Computed values

compound; symmetry; case; theory; remark; result; observed
Rb5BrF4; R-3m; -; DD-RSH-CAM with spin-orbit coupling; -; calculated VBM–CBM gap 7.41 eV; -
CoAuS2; R-3m; -; DFT (PBE); -; "volumetric mass density 7.76 g/cm3; energy above the convex hull of competing phases -58 meV atom⁻¹; cohesive energy Ec 3.91 eV/atom"; -
AgSb₂Y; P4/nmm, tetragonal; -; DFT (PBEsol); -; K0 76 GPa; -
InGaSSe; R3m; sheet, 4 layers; r2SCAN+D4; doubtful; surface electron affinity (EA) 3.89 eV; -
InGaAlP3; Imm2; -; DFT (PBE); -; ΔHf -0.41 eV/atom; -
IrRhTe₂; P3̄m1, trigonal; -; r2SCAN+rVV10; -; ΔHf -0.15 eV/atom; -
TlSbTe2; R-3m; -; HSE06+D3; -; calculated VBM–CBM gap 0.19 eV; -
Ta2NbN3; P-6m2; -0.8% uniaxial strain along [1-100]; DFT (PBE); -; "strain energy 1.193 meV atom⁻¹; uniaxial stress (tension positive) -4.283 GPa"; -
ClNbO₇W; P1̄, triclinic; -; r2SCAN+rVV10; -; low-frequency dielectric constant 19.9; -
BGaNP; P3m1, trigonal; ε_biax = +3% in the (0001) plane; DFT (PBE); -; hole eff. mass (directional harmonic avg.) 0.379 mₑ; -
BiF₃; Fm3̄m, cubic; -; DFT (PBE); -; V/N 12.1 Å^3/atom; volume 12.09 Å³/atom (295 K, diffraction)
Li₈O₆Sn; R3̄, rhombohedral; -; HSE06@PBE; -; calculated VBM–CBM gap 5.81 eV; -
LuSBr; Pmmn; -; optB86b-vdW; -; V/N 27.6 Å^3/atom; -
Co₃Cu₂Th; P6/mmm, hexagonal; double counting: following, kelvin: 600; PBEsol+DMFT at 600 K, paramagnetic; -; "charge gap of the paramagnetic DMFT solution 0.0 eV; m*/m_band (DMFT) 2.1; electronic specific heat coefficient γ per formula unit from dynamical mean-field theory 62.0 mJ/(mol K²); largest dynamically screened local magnetic moment along a single axis in the paramagnetic phase (DMFT) 0.6 μB; maximum instantaneous local moment along a single axis (DMFT) 1.52 μB"; -
Zn4S3O; P-43m; -; DFT (PBE); -; "lattice parameter a 5.241 Å; volumetric mass density 4.310 g/cm3; mean NN distance 2.176 Å"; -
monoclinic InSe; C2/m, monoclinic; -; hybrid DFT (HSE06); -; calculated VBM–CBM gap 1.58 eV; InSe (phase not stated): band gap 1.3 eV (300 K)
Cr2OSI2; Pmm2; at 2 GPa; DFT (r2SCAN); -; largest on-site spin moment 3.091 μB; -
ThY₃; Pm3̄m, cubic; -; DFT (r2SCAN); -; "volumetric mass density 6.31 g/cm3; energy above the convex hull of competing phases 76 meV atom⁻¹; cohesive energy Ec 4.50 eV/atom; D(EF) 1.28 per eV per atom"; -
BaMgSnS4; I-4; -; DFT (PBE); -; calculated direct band gap 2.65 eV; -
Cs₂HgPbTe₄; I4̄2m, tetragonal; -; r2SCAN+rVV10; -; calculated VBM–CBM gap 0.18 eV; -
AlBe₂La; R3m, rhombohedral; -; DFT (r2SCAN); -; ΔHf -0.12 eV/atom; -
ilmenite CdO₃Sn; R3̄, rhombohedral; (0001) facet, 20.0-Å-thick slab; vdW-DF2; -; surface ionization potential 6.61 eV; -
PbSb2Te4; R-3m; sheet, 2 layers; r2SCAN+rVV10; -; cleavage energy 0.31 J/m²; -
SrZnB4; Cmmm; -; r2SCAN+rVV10; -; "modulus of elasticity in shear 98 GPa; elastic modulus 237 GPa"; -